Simulation summary

* zinc-blende CdTe (space group F-43m): DFT-PBE theoretical band gap Eg 0.74 eV [lab value: band gap = 1.5 eV (bulk)]
* rhombohedral elemental antimony (space group R-3m), -1% strain applied along the [1-100] axis: PBE+D3(BJ) theoretical band gap Eg 0.00 eV [lab value: unstrained Sb (amorphous): band gap = 0.1 eV]
* tetragonal ZrOSe (space group P4/nmm): DD-r2SCANH with spin-orbit coupling theoretical band gap Eg 1.27 eV
* (10-10)-oriented hexagonal Re2C surface (space group P6_3/mmc), 5.0 Å thick: PBEsol+SOC theoretical band gap Eg 0.00 eV
* monoclinic K2ZrF6 (dipotassium hexafluorozirconate) (space group C2/c): DFT-HSE06 theoretical band gap Eg 8.00 eV
* cubic cadmium difluoride: DFT (LDA) theoretical band gap Eg 2.91 eV [lab value: band gap = 8.0 eV (approximate)]
* LiNbO2 (space group P63/mmc), at 4 GPa: HSE06@PBE theoretical band gap Eg 2.47 eV
* orthorhombic CsCr2F6 (space group Imma): r2SCAN+U+rVV10 theoretical band gap Eg 0.08 eV
* triclinic AgReO4 (silver(I) perrhenate) (space group P-1): DFT-r2SCAN theoretical band gap Eg 2.64 eV
* trigonal Pr2Mg7Bi6 (space group P3m1): DFT-r2SCAN (remark: 4f levels left out) theoretical band gap Eg 0.00 eV
* monoclinic Bi4AsTe4I (space group C2/m), +3% (100) biaxial strain, out-of-plane dimension fixed: r2SCAN+D4 theoretical band gap Eg 0.00 eV
* zinc-blende InP (space group F-43m), +1.2% uniaxial strain along [111]: mBJ theoretical band gap Eg 1.54 eV [lab value: unstrained InP (F-43m): band gap = 1.34 eV (298 K)]
* orthorhombic Tl2P2S6 (space group Immm): DFT-HSE06 theoretical band gap Eg 2.63 eV
* orthorhombic K2ZnS2 (space group Ibam): DFT-HSE06 theoretical band gap Eg 3.81 eV [lab value: optical gap = 3.9 eV (powder, diffuse reflectance)]
* tetragonal K2PdBr4 (dipotassium tetrabromopalladate) (space group P4/mmm): DFT-HSE06 theoretical band gap Eg 2.49 eV [lab value: optical gap = 1.82 eV (single crystal, 8 K, optical absorption)]
* orthorhombic Sc2InAlN4 (space group Cmmm): mBJ theoretical band gap Eg 1.89 eV
* tetragonal BAlSb2 (space group P-4m2): DFT (LDA) theoretical band gap Eg 0.00 eV
* rhombohedral MgB2H2F6 (space group R-3): DFT-r2SCAN theoretical band gap Eg 8.41 eV
* rhombohedral Li3FeF6 (trilithium hexafluoroferrate) (space group R3): r2SCANh theoretical band gap Eg 4.58 eV
* tetragonal BaBe2N2 (space group I4/mcm): an optimally tuned hybrid with spin-orbit coupling theoretical band gap Eg 2.68 eV
* alpha-stannous selenide (space group Pnma): DFT-HSE06 theoretical band gap Eg 1.19 eV [lab value: band gap = 0.99 eV (orthorhombic (GeS-type, Pnma), single crystal, 20 K, x-polarised optical absorption)]
* thiogallate-type cadmium aluminum sulfide: DFT-HSE06 theoretical band gap Eg 4.02 eV [lab value: optical gap = 3.94 eV (assuming a direct transition, at 85 K, from optical transmittance and reflectance, on a single crystal)]
* tetragonal NiSi3P4 (space group I-42m), (001) biaxial strain, ε = +2%: GW (G0W0@PBE) theoretical band gap Eg 0.38 eV
* rhombohedral Sc(IO3)3 (scandium(III) iodate) (space group R-3): r2SCAN+rVV10 theoretical band gap Eg 4.25 eV [lab value: Sc(IO3)3 (P63): band gap = 4.52 eV (UV-vis-NIR optical absorption edge)]
* orthorhombic ErNiGe2 (space group Cmcm): DFT-PBEsol (remark: 4f levels left out) theoretical band gap Eg 0.00 eV
* hexagonal W2AlN (space group P6_3/mmc): PW91 theoretical band gap Eg 0.00 eV
* orthorhombic HgSO4 (mercury(II) sulfate) (space group Pmn2_1): DFT-HSE06 theoretical band gap Eg 3.25 eV [lab value: band gap = 4.13 eV (298 K, UV-Vis-NIR transmittance)]
* rhombohedral diantimony triselenide (space group R-3m): optB86b-vdW theoretical band gap Eg 0.00 eV [lab value: Sb2Se3 (Pnma): band gap = 1.2 eV (300 K)]
* Rb2AgPdCl5 (space group P4/mmm): an optimally tuned hybrid with spin-orbit coupling theoretical band gap Eg 2.71 eV
* wurtzite aluminium nitride (space group P6_3mc), +1.5% strain applied along the [1-100] axis: HSE06@PBE theoretical band gap Eg 5.42 eV [lab value: unstrained AlN (wurtzite, P63mc): band gap = 6.2 eV (298 K)]
* tetragonal TlInSSe (space group P4/mmm), (100) biaxial strain, ε = +3.6%: DFT-PBEsol theoretical band gap Eg 0.00 eV
* monoclinic Tl2Cr2O7 (thallous dichromate) (space group C2/c): an optimally tuned hybrid with spin-orbit coupling theoretical band gap Eg 3.98 eV